Calculated properties

When an oxygen-for-nitrogen substitution (site 3 of 3) in Ga4Al2N5P (R3) (1 in 10) is calculated with N12-SX, the theoretical widest DOS gap near the Fermi level EF is 1.507 eV, the theoretical E_LUMO − E_HOMO is 0.481 eV, the net spin magnetisation per cell is 0.996 μB and the largest on-site spin moment is 0.133 μB.

When Y4ZnAl3 (Imm2) is calculated with DFT-r2SCAN, the Zn-site Vzz is 4.83 ×10²¹ V/m², the EFG asymmetry parameter η at the Zn site is 0.10, the absolute value of eQV_zz/h at the zinc nucleus is 14.3 MHz and the highest ν_NQR(Zn) is 4.27 MHz.

Experimentally, BaZrO3 (Pm-3m) has a smallest direct gap of 4.89 eV (cubic perovskite, UV-visible transmittance) and a density of 6.232 g/cm³ (perovskite type, X-ray cell volume). When cubic perovskite BaZrO3 is calculated with DFT-HSE06, the theoretical lowest direct bandgap is 4.98 eV, the ρ_calc is 6.23 g/cm^3 and the E_hull (compound itself excluded from the hull) is -48 meV per atom.

When Au4SnSb3 (Imm2) is calculated with DFT-r2SCAN (remark: metallic, and in good metals electrons carry most of the heat), the bulk/shear modulus ratio is 4.95, the longitudinal sound velocity is 3.21 km s⁻¹, the vt is 1.28 km s⁻¹, the average sound speed v_avg is 1.45 km s⁻¹, the Debye temperature (ΘD) is 151 K and the minimum lattice thermal conductivity is 0.39 W/(m K).

We ran DFT-HSE06 on GaAl(AsO4)2 (P2_1/m) and found that its cell volume per atom is 11.0 Å³/atom.

When Na2Cr2VSe6 (C2/m) is calculated with r²SCAN with spin–orbit coupling, the orbital magnetic moment of vanadium with spins along the b axis is -0.024 μB.

We ran DFT-r2SCAN on triple perovskite NaBa3Ir2O9 (P6_3/mmc) and found that its bulk modulus B0 is 91 GPa.

We ran DFT-r2SCAN on LaYSc2Au4Si4 (C2/m) and found that its ΔHf is -0.85 eV/atom.

We ran DFT-r2SCAN on Rb3CdF6 (P2_1/c) and found that its bulk resistivity times mean free path along the axis where the product is largest is 57.9 ×10⁻¹⁶ Ω m² and its transport spin polarization Pt is -100 %.

When the germanium–oxygen complex (Ge_Zr–O_i) in monoclinic ZrO2 is calculated with DFT-HSE06, the metastable trap level Et − Ev (0/-1) is 3.25 eV, the metastable trap depth Ec − Et (0/-1) is 1.96 eV, the metastable trap level Et − Ev (-1/-2) is 1.80 eV, the metastable trap depth Ec − Et (-1/-2) is 3.41 eV, the metastable trap level Et − Ev (-2/-3) is 4.44 eV and the metastable trap depth Ec − Et (-2/-3) is 0.77 eV.

When KOsCl6 (R-3) is calculated with r²SCAN+rVV10, the Bader partial charge averaged over K sites is 0.89 e, the Bader partial charge averaged over Os sites is 1.72 e and the Bader partial charge averaged over Cl sites is -0.44 e.

We ran r²SCAN+U and HSE06 on K2TiF5 (Pnma) and found that its high-frequency dielectric constant is 2.09, its ionic dielectric constant is 5.49, its refractive index is 1.45, its birefringence magnitude is 0.011, its reflectivity below the band gap is 0.033 and its electronic polarizability αe is 7.72 Å³ per formula unit.